Computed values

NbSiSe (P4/nmm) by PBEsol+DMFT → electronic heat capacity coefficient γ 3.297 mJ/(mol K²)
magnesium nickel arsenide Mg2Ni3As (P6_3/mmc) by r²SCAN → energy above hull 0.0 meV/atom, cohesive energy 3.76 eV/atom, states at Fermi level 0.37 per eV per atom, unenhanced Sommerfeld coefficient 5.28 mJ/(mol K²), density 6.20 g/cm³
Pd-Al compound Pd2Al (Pnma) by r²SCAN → isochoric heat capacity (50 K) 20.4 J/(mol K), isochoric heat capacity (100 K) 45.3 J/(mol K), isochoric heat capacity (200 K) 64.2 J/(mol K), isochoric heat capacity (298 K) 69.6 J/(mol K), isochoric heat capacity (600 K) 73.5 J/(mol K), isochoric heat capacity (1000 K) 74.4 J/(mol K)
RhMo2S2Se4 (P3m1) by PBEsol+DMFT → electronic heat capacity coefficient γ 6.912 mJ/(mol K²)
4Ha-niobium diselenide (NbSe2) by r²SCAN+rVV10 → energy above hull 24 meV/atom, cohesive energy 5.04 eV/atom, states at Fermi level 0.58 per eV per atom, unenhanced Sommerfeld coefficient 4.11 mJ/(mol K²), density 6.24 g/cm³ [expt.: density 6.28 g/cm³ (layered hexagonal); NbSe2 (P63/mmc): Sommerfeld coefficient 19.08 mJ/(mol K²) (from 0.6 to 10 K, by relaxation calorimetry, on a single crystal)]
amorphous Al9La by r²SCAN (remark: a learned potential made the glass) → vibrational entropy at 300 K 3.55 k_B per atom, zero-point energy 38.3 meV/atom
UPu2F8 (C2/m) by r²SCAN+U → energy above hull 141 meV/atom, states at Fermi level 0.88 per eV per atom, unenhanced Sommerfeld coefficient 22.8 mJ/(mol K²), density 7.25 g/cm³, states at Fermi level with spin-orbit coupling 0.88 per eV per atom
amorphous AsTeSe (atomic ratio As:Te:Se = 8:84:8) by r²SCAN+rVV10 (remark: a learned potential made the glass) → vibrational entropy at 300 K 6.12 k_B per atom, zero-point energy 17.1 meV/atom
Sr-Ni compound SrNi5 (P6/mmm) by r²SCAN → energy above hull 42 meV/atom, cohesive energy 4.16 eV/atom, states at Fermi level 0.90 per eV per atom, unenhanced Sommerfeld coefficient 12.78 mJ/(mol K²), density 7.46 g/cm³
TmIn (Pm-3m) by r²SCAN → energy above hull 17 meV/atom, states at Fermi level 0.50 per eV per atom, unenhanced Sommerfeld coefficient 2.36 mJ/(mol K²), density 9.35 g/cm³
Ba-Rh-In-Ga compound BaRh2InGa (P4/nmm) by r²SCAN → energy above hull 43 meV/atom, cohesive energy 4.23 eV/atom, states at Fermi level 0.48 per eV per atom, unenhanced Sommerfeld coefficient 5.65 mJ/(mol K²), density 8.13 g/cm³
Ni6AlAs (P4/mmm) by PBEsol+DMFT → electronic heat capacity coefficient γ 18.616 mJ/(mol K²)
OsSbTe (P21/c) by r²SCAN → isochoric heat capacity (50 K) 20.4 J/(mol K), isochoric heat capacity (100 K) 49.2 J/(mol K), isochoric heat capacity (200 K) 66.9 J/(mol K), isochoric heat capacity (298 K) 71.1 J/(mol K), isochoric heat capacity (600 K) 73.8 J/(mol K), isochoric heat capacity (1000 K) 74.4 J/(mol K)
Sc2PTe2 (R-3m) by r²SCAN+rVV10 → energy above hull 125 meV/atom, cohesive energy 4.69 eV/atom, states at Fermi level 0.47 per eV per atom, unenhanced Sommerfeld coefficient 5.55 mJ/(mol K²), density 4.94 g/cm³, formation energy with spin-orbit coupling -1.297 eV/atom
Y2MgTe4 (C2/m) by r²SCAN+rVV10 → vibrational entropy (50 K) 43.4 J/(mol K), vibrational entropy (100 K) 118.3 J/(mol K), vibrational entropy (200 K) 222.6 J/(mol K), vibrational entropy (298 K) 289.1 J/(mol K), vibrational entropy (600 K) 408.8 J/(mol K), vibrational entropy (1000 K) 497.7 J/(mol K)
Sc-Zr-Ni-Sn compound ScZr4Ni5Sn5 (R3m) by r²SCAN → energy above hull 5 meV/atom, cohesive energy 5.15 eV/atom, states at Fermi level 0.30 per eV per atom, unenhanced Sommerfeld coefficient 10.8 mJ/(mol K²), density 7.52 g/cm³, formation energy with spin-orbit coupling -0.728 eV/atom